## LiBaB3S6 in Cc
r2SCAN results
ω_max: 957 cm^-1
highest long-wavelength LO phonon frequency ωLO: 957 cm^-1
phonon band centre: 349 cm^-1
first-moment Debye temperature: 669 K
largest gap in the phonon spectrum: 323 cm^-1
energy of zero-point lattice vibrations: 64.9 meV/atom

## Sr3RhTi2O9 in P4/mmm
r2SCAN results
heat of formation: -2.91 eV/atom

## K2CoBr4 in P2_1/m, no. 11
HSE06 results
computed band gap: 4.24 eV

## RbZn(HSeO3)2Cl in P2/c, no. 13, N on the O site, site 4g at 0.25 0.45 0.12, in the growth that favours it most
r2SCAN with HSE06 band edges results
formation energy (EF = Eg/2): 2.94 eV

## Ti4C2SiSn in P-6m2, no. 187
MS2 results
electronic density of states near the Fermi level (within about 0.2 eV): 0.399 states/eV per atom

## Sr3GaSb3 in Cmce, no. 64, no spin
r2SCAN results
ρ_calc: 4.82 g cm⁻³
cohesion energy: 3.33 eV/atom
experiment: Sr3GaSb3 (monoclinic, P21/c): density = 4.92 g/cm³ (from X-ray cell)

## ZrNiGa in P-62m, no. 189
r2SCAN results
heat of formation: -0.69 eV/atom

## Sm3Au3Sb4 in I-43d, no. 220
r2SCAN+rVV10 results
remark: 4f levels left out
computed minimum direct band gap: 0.89 eV
computed band-gap energy (incl. SOC): 0.64 eV
computed minimum direct band gap with spin-orbit coupling: 0.76 eV

## HgZnS2 in Pna2_1, no. 33, at 300 K
r2SCAN results
median heat-carrier MFP: 29 nm
median heat-carrier speed: 1.6 km s⁻¹
median τ of heat-carrying phonons: 20 ps

## selenious anhydride in Pmc2_1, no. 26, +2% uniaxial strain along [010]
rVV10 results
remark: doubtful: it relaxed to a cell whose proportions differ from the given one's by over 8%
average volume per atom: 14.7 Å³/atom
experiment: unstrained SeO2 (P42/mbc): volume = 14.65 Å³/atom (173 K, diffraction)

## zinc hexafluoroarsenate in P-1, no. 2, holes
r2SCAN with spin–orbit coupling results
remark: The holes are so heavy that they may hop rather than move in bands, which the calculation assumes
600 K Seebeck coefficient when doped to 1e+18 carriers per cubic centimeter: 853 μV K⁻¹
600 K Seebeck coefficient when doped to 1e+19 carriers per cubic centimeter: 655 μV K⁻¹
600 K Seebeck coefficient when doped to 1e+20 carriers per cubic centimeter: 457 μV K⁻¹
600 K Seebeck coefficient when doped to 1e+21 carriers per cubic centimeter: 258 μV K⁻¹

## NaBaCdSb in P4_2/mmc, no. 131
r2SCAN+SOC results
remark: doubtful: it includes the strain energy of another functional's geometry
energy relative to the ordered F-43m structure: 103.7 meV/atom